* orthorhombic CuAgNiCo in #25: PBEsol+SOC net magnetic moment μ 0.5 Bohr magnetons per atom
* CdI2-type SiS2: HSE06+D3 V/N 17 Å³ per atom; vs experimental value: SiS2 (I-42d): volume = 21.34 Å³/atom (diffraction)
* orthorhombic VSc3C3 in #63: r²SCAN number of 3d electrons per scandium atom in filled states 1.7, number of 3d electrons per vanadium atom in filled states 3.7, occupied V 3d band center relative to the Fermi level -2.10 eV, number of 2p electrons per carbon atom in filled states 3.5, occupied C 2p band center relative to the Fermi level -2.26 eV
* TlSe-type TlS, on the r2SCAN+rVV10 structure: r2SCAN0 calculated band gap 1.9 eV; vs experimental value: band gap = 0.96 eV (single crystal, thermal gap from intrinsic conductivity normal to the cleavage plane)
* 1L-PtS2 in contact with niobium(100): r2SCAN+rVV10 (remark: the sheet didn't stay whole) unrelaxed work of adhesion 7.225 J/m^2, interlayer distance 1.359 angstrom, WF of the contact 3.698 eV, shift of the vacuum level caused by the 2D overlayer 1.927 eV
* monoclinic Al2Ca3As4 in #15, antisite calcium on the aluminum sublattice, in the growth that favours it most: r2SCAN with HSE06 band edges midgap formation energy 0.93 eV
* Cd2Zn2TeSe3 in C2, holes: r2SCAN with spin–orbit coupling S (300 K, doping 1e+18 cm⁻³) 466 μV/K, S (300 K, doping 1e+19 cm⁻³) 278 μV/K, S (300 K, doping 1e+20 cm⁻³) 126 μV/K, S (300 K, doping 1e+21 cm⁻³) 42 μV/K
* Cr2Rh9Cu in P4/mmm: r²SCAN compression modulus 240 GPa
* tetragonal Cr2DyGe2 in #139: r²SCAN total magnetic moment without the 4f contribution 0.00 μB per formula unit
* orthorhombic ReTm3 in #62: r²SCAN ρ 11.42 g/cm^3, D(E_F) 0.782 per eV per atom
* CsBa2Ni2H11 in I4/mmm: r²SCAN number of 5p electrons per cesium atom in filled states 6.0, occupied Cs 5p band centre relative to the VBM -9.45 eV, number of 5p electrons per barium atom in filled states 6.0, occupied Ba 5p band centre relative to the VBM -13.53 eV, number of 3d electrons per nickel atom in filled states 8.7, occupied Ni 3d band centre relative to the VBM -2.78 eV
* CaAgSeF in P4/nmm: r²SCAN (remark: has imaginary modes) most negative phonon frequency -14 cm^-1, phonon cut-off frequency ν_max 412 cm^-1, highest zone-centre LO frequency 412 cm^-1
* tetragonal WO3(001) slab in #113, outermost layer half a plane of O, subsurface W, from the bulk band edges: HSE surface electron affinity 6.2 eV; vs experimental value: WO3 (P21/c): surface electron affinity = 6.4 eV
* Fe4Be3Si in I4/mcm, (110) surface: GGA-PBEsol surface formation energy 2.7 J/m^2
* dihafnium silicide on an AlGaN2(000-1) substrate: r2SCAN with HSE06 band edges (remark: this method failed its lab check) electron barrier height 1.45 eV, hole barrier height 2.73 eV
* orthorhombic CrYB4 in #55: r2SCAN with spin–orbit coupling MAE density 0.015 MJ/m³, E_MAE 0.0056 meV per magnetic atom
* rhombohedral Ta3C in #167: r²SCAN calculated band gap 0.0 eV
* tetragonal CdMgSi2P4 in #82, arsenic substituting for silicon, site 2d at 0 0.5 0.75: r2SCAN with HSE06 band edges number of unpaired electrons per defect of charge +1 0.00, number of unpaired electrons per defect of charge 0 1, number of unpaired electrons per defect of charge -1 0.00
* monoclinic AuInI2 in #12: GGA-PBEsol V/N 38 Å³ per atom
* chalcopyrite ZnSiP2, interstitial phosphorus, in the growth that favours it most: r2SCAN with HSE06 band edges midgap formation energy 3.51 eV
* trigonal ZnBaAsH in #156: r²SCAN E_hull 0.0 meV/atom, cohesion energy 3.05 eV per atom, ρ 5.60 g/cm^3
* orthorhombic ZnCd2Se3 in #44: r²SCAN (remark: signs depend on the cell's orientation) nonlinear optical coefficient d32 -31.2 pm/V, nonlinear optical coefficient d31 27.4 pm/V, nonlinear optical coefficient d33 -1.25 pm/V
* Pb2BiTaO6 in C2/m: GGA-PBEsol ρ 10.05 g/cm^3, avg. NN distance r_NN 2.130 angstrom, lattice parameter a 10.08 angstrom, b-axis length 5.872 angstrom, unit cell dimension c 6.089 angstrom, cell angle beta (conventional cell) 124.4 °
* ScNb4C4N in P4/nmm: r²SCAN V/N 11 Å³ per atom
* monoclinic Al7Mo in #10: WC DOS near E_F (about ±0.2 eV) 0.508 states/eV per atom
* InGaAs2 in I-42d, C on As's site: HSE (-1/0) defect level above the top of the valence band 0.02 eV, (-1/0) defect level below the bottom of the conduction band 0.84 eV
* monoclinic HfSrGe2O7 in #5: r²SCAN (remark: without LO-TO splitting) highest Γ-point phonon frequency 878 cm^-1
* Cu2ScInO4 in P-3m1: r2SCAN shifted to the HSE06 gap real part of the refractive index at 589 nm with the electric field perpendicular to c 2.25, index of refraction for c-polarized light (589 nm) 2.06
* rhombohedral AuPtRh2Ba6 in #146: r²SCAN average volume of barium atoms by Bader partitioning 34.7 Å3, average volume of rhodium atoms by Bader partitioning 43.8 Å3, average volume of platinum atoms by Bader partitioning 43.9 Å3, average volume of gold atoms by Bader partitioning 46.9 Å3
* Li2Ni3(P2O7)2 in P21/c: r2SCAN+U number of 3d electrons per nickel atom in filled states 8.2, occupied Ni 3d band centre relative to the VBM -2.30 eV, number of 3p electrons per phosphorus atom in filled states 1.1, occupied P 3p band centre relative to the VBM -5.57 eV, number of 2p electrons per oxygen atom in filled states 5.1, occupied O 2p band centre relative to the VBM -3.21 eV
* monoclinic Ir2Mn in #8: r²SCAN density of states at the Fermi energy including spin-orbit interaction 0.67 per eV per atom, spin-orbit-corrected cohesive energy E_coh 5.62 eV per atom
* monoclinic Pd3RuP5 in #7: r2SCAN+rVV10 net magnetic moment μ 0.0 Bohr magnetons per atom